HfTiGe2O8 [Imm2], neutral O vacancy (site 1 of 4), 24-atom cell / hybrid DFT (HSE06) / calculated maximum bandgap in the neighbourhood of the Fermi energy 1.326 eV / calculated HOMO-LUMO energy gap ΔE_HL 1.326 eV
Rb4RhO5 [I4, No. 79], point defect F_{O} (site 1 of 2), site fraction 1/15 / hybrid DFT (HSE06) (remark: doubtful) / calculated maximum bandgap in the neighbourhood of the Fermi energy 0.496 eV
MgSe [P42/mnm], Bi substituting for Se, 1 in 16 / hybrid DFT (HSE06) / calculated maximum bandgap in the neighbourhood of the Fermi energy 1.280 eV / calculated HOMO-LUMO energy gap ΔE_HL 1.280 eV / total spin moment per cell 1 μB / largest on-site spin moment 0.338 μB [measured: undoped MgSe (zinc blende, F-43m): band gap 4.05 eV (300 K)]
CsC2O2 [C2/m, No. 12], neutral point defect H_{i}, 40-atom simulation cell / HISS / calculated maximum bandgap in the neighbourhood of the Fermi energy 2.732 eV / calculated HOMO-LUMO energy gap ΔE_HL 2.732 eV / total spin moment per cell 1 μB / largest on-site spin moment 0.222 μB
SrCaMnO4 [I4mm] / TM / calculated maximum bandgap in the neighbourhood of the Fermi energy 0.990 eV / calculated HOMO-LUMO energy gap ΔE_HL 0.990 eV
HfTeSe4, point defect Cl_{Se} (next to 2 Hf and 1 Te) in a sheet, site fraction 1/24 / hybrid DFT (HSE06) / calculated maximum bandgap in the neighbourhood of the Fermi energy 1.376 eV / calculated HOMO-LUMO energy gap ΔE_HL 0.000 eV
GeSi7 [R3m, No. 160], point defect Sb_{Si} (site 12 of 14), site fraction 1/42 / WC / calculated maximum bandgap in the neighbourhood of the Fermi energy 0.285 eV / calculated HOMO-LUMO energy gap ΔE_HL 0.000 eV
Sr2AlNbO6 [I4/m, No. 87], neutral point defect V_{O} (site 1 of 2), 40-atom simulation cell / HISS+SOC / calculated maximum bandgap in the neighbourhood of the Fermi energy 3.803 eV / calculated HOMO-LUMO energy gap ΔE_HL 1.481 eV
GaAlSb2 [I-42d], As substituting for Sb, 1 in 16 / DFT (r2SCAN) / calculated maximum bandgap in the neighbourhood of the Fermi energy 0.944 eV / calculated HOMO-LUMO energy gap ΔE_HL 0.944 eV
TeAsI [C2/m, No. 12] / HSE06+D3(BJ) / calculated maximum bandgap in the neighbourhood of the Fermi energy 0.966 eV / calculated HOMO-LUMO energy gap ΔE_HL 0.966 eV
In4AlAsSb4 [P1, No. 1] / hybrid DFT (HSE06) / calculated maximum bandgap in the neighbourhood of the Fermi energy 0.479 eV / calculated HOMO-LUMO energy gap ΔE_HL 0.479 eV
Cs3RbCd2Pb2 [Pm] / hybrid DFT (HSE06) / calculated maximum bandgap in the neighbourhood of the Fermi energy 0.667 eV / calculated HOMO-LUMO energy gap ΔE_HL 0.667 eV
Sr2TeBr2 [R-3m, No. 166] / HSE06+D3(BJ) / calculated maximum bandgap in the neighbourhood of the Fermi energy 3.537 eV / calculated HOMO-LUMO energy gap ΔE_HL 3.537 eV
SnGeBi4Te8, two-dimensional (2D) nanosheet / hybrid DFT (HSE06) / calculated maximum bandgap in the neighbourhood of the Fermi energy 1.013 eV / calculated HOMO-LUMO energy gap ΔE_HL 1.013 eV
WPbO4 [P213, No. 198], point defect Bi_{W}, site fraction 1/4 / hybrid DFT (HSE06) (remark: doubtful) / calculated maximum bandgap in the neighbourhood of the Fermi energy 2.107 eV [measured: undoped WPbO4 (I41/a): optical gap 3.8 eV (Urbach fit of room-temperature absorption edge)]
Ni2FeTaO6 [R3], P substituting for O (site 1 of 2), 1 in 24 / DFT (PBEsol) (remark: doubtful: the moment doesn't fit the electron count, so bands are partly filled on this k-mesh) / calculated maximum bandgap in the neighbourhood of the Fermi energy 0.303 eV
HfGe3O8 [P2/m, No. 10], point defect Ag_{Ge} (site 2 of 2), site fraction 1/12 / DFT (r2SCAN) (remark: doubtful) / calculated maximum bandgap in the neighbourhood of the Fermi energy 1.105 eV
CsGdZnTe3 [Cmcm, No. 63], neutral point defect Xe_{i}, 36-atom simulation cell / r2SCAN0 / calculated maximum bandgap in the neighbourhood of the Fermi energy 2.804 eV / calculated HOMO-LUMO energy gap ΔE_HL 2.804 eV / total spin moment per cell 42 μB / largest on-site spin moment 6.851 μB [measured: undoped CsGdZnTe3 (orthorhombic, Cmcm): band gap 2.12 eV (approximate)]
alpha-UO3 [P-3m1, No. 164], point defect P_{O} (2-fold site), site fraction 1/27 / hybrid DFT (HSE06) / calculated maximum bandgap in the neighbourhood of the Fermi energy 0.681 eV / calculated HOMO-LUMO energy gap ΔE_HL 0.276 eV / total spin moment per cell 1 μB / largest on-site spin moment 0.421 μB [measured: UO3 (P-3m1): band gap 2.26 eV (film, UV-vis spectroscopy)]
Ca2ZnO3 [Immm, No. 71], neutral point defect Ca_{Zn}, 30-atom simulation cell / DFT (PBEsol) / calculated maximum bandgap in the neighbourhood of the Fermi energy 3.106 eV / calculated HOMO-LUMO energy gap ΔE_HL 3.106 eV
CaNi4O8 [R-3m, No. 166], point defect As_{Ni} (site 1 of 2), site fraction 1/8 / DFT (r2SCAN) / calculated maximum bandgap in the neighbourhood of the Fermi energy 0.273 eV / calculated HOMO-LUMO energy gap ΔE_HL 0.273 eV
CaPbHf2O6 [Imm2], neutral Ca-on-Pb antisite, 40-atom cell / OFR2 / calculated maximum bandgap in the neighbourhood of the Fermi energy 3.616 eV / calculated HOMO-LUMO energy gap ΔE_HL 3.616 eV
Ga2Se2Te [I41md, No. 109], point defect Al_{Ga}, with 25% aluminum / DD-RSH-CAM / calculated maximum bandgap in the neighbourhood of the Fermi energy 2.912 eV / calculated HOMO-LUMO energy gap ΔE_HL 2.912 eV
zircon-type YVO4 / HSEsol / calculated maximum bandgap in the neighbourhood of the Fermi energy 4.374 eV / calculated HOMO-LUMO energy gap ΔE_HL 4.374 eV [measured: band gap 3.7 eV (host lattice of activated phosphor)]
LaBS3 [C2/m], Si substituting for B, 1 in 8 / hybrid DFT (HSE06) / calculated maximum bandgap in the neighbourhood of the Fermi energy 2.632 eV / calculated HOMO-LUMO energy gap ΔE_HL 0.000 eV [measured: undoped LaBS3 (Pna21): band gap 3.18 eV]
Cd3ZnSe2Te2 [Pmm2, No. 25], neutral point defect V_{Te} (next to 2 Cd and 2 Zn), 32-atom simulation cell / DFT (PBEsol) / calculated maximum bandgap in the neighbourhood of the Fermi energy 0.968 eV / calculated HOMO-LUMO energy gap ΔE_HL 0.968 eV
CaMgF4 [C2/c, No. 15], neutral point defect V_{Mg}, 24-atom simulation cell / hybrid DFT (HSE06) / calculated maximum bandgap in the neighbourhood of the Fermi energy 5.801 eV / calculated HOMO-LUMO energy gap ΔE_HL 0.000 eV / total spin moment per cell 2 μB / largest on-site spin moment 0.557 μB
Sr3MoO6 [P21/c], P substituting for O (site 3 of 3), 1 in 24 / hybrid DFT (HSE06) / calculated maximum bandgap in the neighbourhood of the Fermi energy 1.468 eV / calculated HOMO-LUMO energy gap ΔE_HL 1.468 eV / total spin moment per cell 1 μB / largest on-site spin moment 0.564 μB
Ag2GeS3 [Cm, No. 8], point defect Te_{S} (next to 2 Ag and 2 Ge), site fraction 1/18 / DD-RSH-CAM / calculated maximum bandgap in the neighbourhood of the Fermi energy 2.038 eV / calculated HOMO-LUMO energy gap ΔE_HL 2.038 eV [measured: undoped Ag2GeS3 (Cmc21): band gap 2.04 eV (powder, UV-vis diffuse reflectance)]
4H-GeC [P63mc, No. 186] / hybrid DFT (HSE06) / calculated maximum bandgap in the neighbourhood of the Fermi energy 2.991 eV / calculated HOMO-LUMO energy gap ΔE_HL 2.991 eV
CdZnSi2P4 [I-4, No. 82], point defect Au_{Cd}, site fraction 1/5 / DD-PBE0 (remark: doubtful: the moment doesn't fit the electron count, so bands are partly filled on this k-mesh) / calculated maximum bandgap in the neighbourhood of the Fermi energy 1.239 eV / calculated HOMO-LUMO energy gap ΔE_HL 0.000 eV / total spin moment per cell 0.750 μB / largest on-site spin moment 0.121 μB
BaZn2Si2O7 [Cmcm, No. 63], point defect Hg_{Zn}, with 25% mercury / r2SCAN+SOC / calculated maximum bandgap in the neighbourhood of the Fermi energy 3.068 eV / calculated HOMO-LUMO energy gap ΔE_HL 3.068 eV